Calculations on Nb2S (space group P4/nmm) with BEEF-vdW yield a near-Fermi-level density of states (DOS, window half-width ≈ 0.2 eV) of 0.701 states/eV per atom. Calculations on NaBaZr2O6 (space group No. 123) with SevenNet-0 (machine-learned potential) yield an atomic volume of 15.1 Å³/atom. With r²SCANh, we obtain for Ge3Si (space group P-4m2) an enthalpy of formation of 0.01 eV/atom. With r2SCAN, we obtain for KIn(SeO3)2 (space group No. 62) (at 300 K) a phonon frequency below which 50% of the heat is carried for a grain size of 100 nm of 45 1/cm and a phonon frequency below which 90% of the heat is carried for a grain size of 100 nm of 158 1/cm. With HSE06, we obtain for C49 titanium disilicide (space group No. 63) an atomic volume of 14.0 Å³/atom. Experimentally, TiSi2 (Fddd) has a volume of 14.14 Å³/atom (diffraction). With HSE12, we obtain for a neutral native magnesium interstitial in MgLa5Sc2 (space group No. 107) (32-atom cell) a near-Fermi-level density of states (DOS, window half-width ≈ 0.4 eV) of 0.896 states/eV per atom. Calculations on TiTa2Mo (space group No. 221) with r2SCAN yield an enthalpy of formation of -0.04 eV/atom. With r²SCAN+rVV10 shifted to the HSE06 gap, we obtain for BaGdAgTe2Se (space group No. 63) a refractive index along the a axis at 589 nm of 3.07, a n (E ∥ b, λ = 589 nm) of 3.14 and a n (E ∥ c, λ = 589 nm) of 3.09. With GW (G0W0@r²SCAN), we obtain for titanium trifluoride (TiF3) (space group No. 15) an energy separation between the spin-up and spin-down valence band maxima of 6.43 eV, an abs(E_CBM↑ − E_CBM↓) of 0.70 eV, a VBM quasiparticle weight Z of 0.55 and a Z(CBM) of 0.59. Calculations on Zr2IrAl3 (space group No. 166) with r2SCAN yield a number of electrons in occupied 4d states per Zr atom of 3.1, an occupied Zr 4d band center relative to the Fermi level of -1.83 eV, a number of electrons in occupied 5d states per Ir atom of 8.1, an occupied Ir 5d band center relative to the Fermi level of -3.17 eV, a number of electrons in occupied 3p states per Al atom of 2.3 and an occupied Al 3p band center relative to the Fermi level of -3.46 eV. Calculations on sodium trivanadate (NaV3O8) (space group No. 11) with r²SCAN+rVV10 yield a ρ of 3.47 g/cc, an energy relative to competing phases of -16 meV atom⁻¹ and a crystal binding energy relative to isolated atoms of 5.75 eV/atom. Calculations on TaNbCN (space group No. 8) with SevenNet-l3i5 (machine-learned potential) yield an atomic volume of 11.2 Å³/atom. With r2SCAN, we obtain for EuRh2Ge2 (space group I4/mmm) a μ_0M_s of 0.89 T and a spin polarization at EF of 43 %. With r2SCAN, we obtain for Mn2FePt (space group I-4m2) a dip position in the reflection spectrum of 670 nm and a reflectance R(λ_dip) of 51 %. Calculations on LaYPd2 (space group No. 38) with r2SCAN yield a real part of the relative permittivity at 633 nm of 1.1 and an imaginary part of the dielectric function at 633 nm of 17. With r²SCANh, we obtain for SrTeO4 (space group Pbcn) an enthalpy of formation of -1.95 eV/atom. Calculations on beta-bismuth ferrite (space group No. 62) with r²SCAN+U yield a hull distance of 23 meV atom⁻¹, a ρ of 8.64 g/cc and a heat of formation with spin-orbit effects included of -1.415 eV/atom. Experiment gives BiFeO3 (R3c) a density of 8.39 g/cm³ (polycrystal, X-ray). With mBEEF, we obtain for NdPt2Si2 (space group No. 139) an atomic volume of 17.3 Å³/atom. Calculations on Sr5InAl2 (space group I4/mcm) with r2SCAN yield an EFG Vzz (Al) of -2.65 ×10²¹ V/m², an asymmetry parameter of the electric field gradient at Al of 0.01, an absolute value of the nuclear quadrupole coupling constant of aluminum of 9.40 MHz and an Al NQR frequency ν_NQR (highest line) of 2.82 MHz. With r²SCAN+rVV10, we obtain for rock-salt europium telluride (space group No. 225) a single-axis rms displacement u_rms (Eu, 0 K) of 0.039 Å and a single-axis rms displacement u_rms (Te, 0 K) of 0.040 Å. With LDA, we obtain for Ag3Cd2AsO6 (space group No. 12) (remark: doubtful: it includes the strain energy of another functional's geometry) an enthalpy of formation of -1.02 eV/atom. With HSE03, we obtain for an AlSiP3(001) slab (space group No. 62) (12.1 Å film) a surface EA of 4.53 eV. With r2SCAN, we obtain for LaCu2In2 (space group No. 139) a plasma frequency ωp of 5.23 eV, an RMS Fermi velocity of 6.46 ×10⁵ m/s, an interconnect figure of merit ρλ of 12.2 ×10⁻¹⁶ Ω m², a minimum unscreened plasma frequency of 4.26 eV, a Drude plasma energy (maximum over directions) of 5.66 eV and a figure of merit ρλ along the optimal transport axis of 10.5 ×10⁻¹⁶ Ω m². Calculations on electron transport in CaMg2CrN4 (space group No. 31) with r²SCAN + SOC yield a S (600 K, doping 1e+18 cm⁻³) of -788 μV/K, a S (600 K, doping 1e+19 cm⁻³) of -590 μV/K, a S (600 K, doping 1e+20 cm⁻³) of -392 μV/K and a S (600 K, doping 1e+21 cm⁻³) of -195 μV/K. Calculations on MgCd7O8 (space group No. 156) with r²SCANh yield a magnetization M of 0.00 Bohr magnetons per atom. With SCAN+rVV10, we obtain for Ca2Ge4AsP3 (space group Pm) (remark: doubtful: it includes the strain energy of another functional's geometry) a ΔE_mix vs. R-3m CaGe2P2 and R-3m CaGe2As2 of 3.162 meV atom⁻¹. Calculations on substitutional tin on the indium site in indium antimonide (InSb) (in the growth that favours it most) with r²SCAN+rVV10 with HSE06 band edges (remark: further charges may be stable) yield a formation energy with the Fermi level at midgap of 0.06 eV. With r2SCAN, we obtain for the neutral chromium vacancy in Cr4AlB6 (space group No. 65) (site 4i at 0 0.31 0, Cr-rich) an unrelaxed defect formation energy of 1.94 eV and a ΔM_tot of -4.7 Bohr magnetons. With PBEsol, we obtain for ZnTl2Se4 (space group No. 121) a VRH shear modulus G of 15.53 GPa, a Hill Young's modulus EH of 39.83 GPa, an elastic stiffness constant C11 of 41.93 GPa, an elastic stiffness constant C12 of 23.52 GPa, an elastic stiffness constant C13 of 24.93 GPa and an elastic stiffness constant C33 of 43.69 GPa. Calculations on BaLa2ZnO5 (space group No. 140) with r2SCAN yield a 298 K rms displacement ⟨u_c²⟩^(1/2) of barium atoms of 0.086 Å, a root mean square atomic displacement (Ba, ⊥ c, 298 K) of 0.093 Å, a 298 K rms displacement ⟨u_c²⟩^(1/2) of lanthanum atoms of 0.075 Å, a root mean square atomic displacement (La, ⊥ c, 298 K) of 0.068 Å, a 298 K rms displacement ⟨u_c²⟩^(1/2) of zinc atoms of 0.061 Å and a root mean square atomic displacement (Zn, ⊥ c, 298 K) of 0.080 Å. With r2SCAN, we obtain for ScMnAl (space group No. 38) a plasma frequency ωp of 1.88 eV, an RMS Fermi velocity of 1.98 ×10⁵ m/s, an interconnect figure of merit ρλ of 30.7 ×10⁻¹⁶ Ω m², a minimum unscreened plasma frequency of 1.50 eV, a Drude plasma energy (maximum over directions) of 2.13 eV and a figure of merit ρλ along the optimal transport axis of 25.3 ×10⁻¹⁶ Ω m². Calculations on Co2NiPt9 (space group No. 123) with r2SCAN yield an EFG Vzz (Co) of -0.87 ×10²¹ V/m², an asymmetry parameter of the electric field gradient at Co of 0.00, an absolute value of the nuclear quadrupole coupling constant of cobalt of 8.84 MHz, a Co NQR frequency ν_NQR (highest line) of 1.89 MHz, an EFG Vzz (Ni) of -5.82 ×10²¹ V/m² and an asymmetry parameter of the electric field gradient at Ni of 0.00.